Rb3AcSb2O6 [P-3m1] by r2SCAN meta-GGA → in-plane electron effective mass m*_ab 0.78 m₀, c-axis electron effective mass 2.2 m₀
GaS2(1 1 -1) surface [P-1], terminated by S over Ga, from the bulk band edges by HSE06 hybrid DFT → surface EA 4.6 eV
SrRuO3 [P63mc] by r2SCAN meta-GGA → slope of E_g versus pressure -24.7 meV/GPa, calculated hydrostatic deformation potential of the gap (dE_g/dlnV) 1.68 eV, calculated direct band gap deformation potential ∂E_g,dir/∂ln V 0.88 eV, logarithmic derivative of the magnetic moment with respect to volume 0.66, incompressibility K 67.9 GPa; vs experiment: SrRuO3 (Pnma): bulk modulus = 171.7 GPa (polycrystal, 97% dense, ultrasonic pulse-echo)
Cr3SBr4Cl3 [P3m1] by r2SCAN+U+rVV10 → effective valence band density of states (300 K) 2.9e+20 cm⁻³, energy separation to the next valence band of the same spin 0.00 eV, energy separation between the spin-up and spin-down valence-band maxima 0.27 eV
α-ferrous molybdate [C2/m], Co_Fe (site 1 of 2), on 1 of 4 sublattice sites by r2SCAN meta-GGA → net spin magnetization integrated over the cell 15 μB, largest on-site spin moment 3.724 μB
Ba2MnSnSe5 [Cmc21] by HSE06 hybrid DFT → calculated minimum direct band gap 0.19 eV
Pd5Te [C2/m] by r2SCAN meta-GGA → formation enthalpy -0.2 eV atom⁻¹
HfVI6 [P-31m] by r2SCAN+U+rVV10 → energy separation to the next valence band of the same spin 0.00 eV
CoNi5 [P4/mmm] by r2SCAN meta-GGA → bulk modulus 223 GPa
La2ZnPdO6 [P21/c], vanadium substituting for Zn by r2SCAN with HSE06 band edges (remark: further charges may be stable) → luminescence band width at 300 K for capture of a hole by the defect with charge +2 0.41 eV
LiTi3N4 [Cmmm] by r2SCAN meta-GGA → ⟨V_Bader⟩(Li) 2.7 Å^3, ⟨V_Bader⟩(Ti) 7.4 Å^3, ⟨V_Bader⟩(N) 12.3 Å^3
Sc2Ni6B [R-3m] by r2SCAN meta-GGA → ρλ figure of merit along the worst transport axis 24.4 ×10⁻¹⁶ Ω m²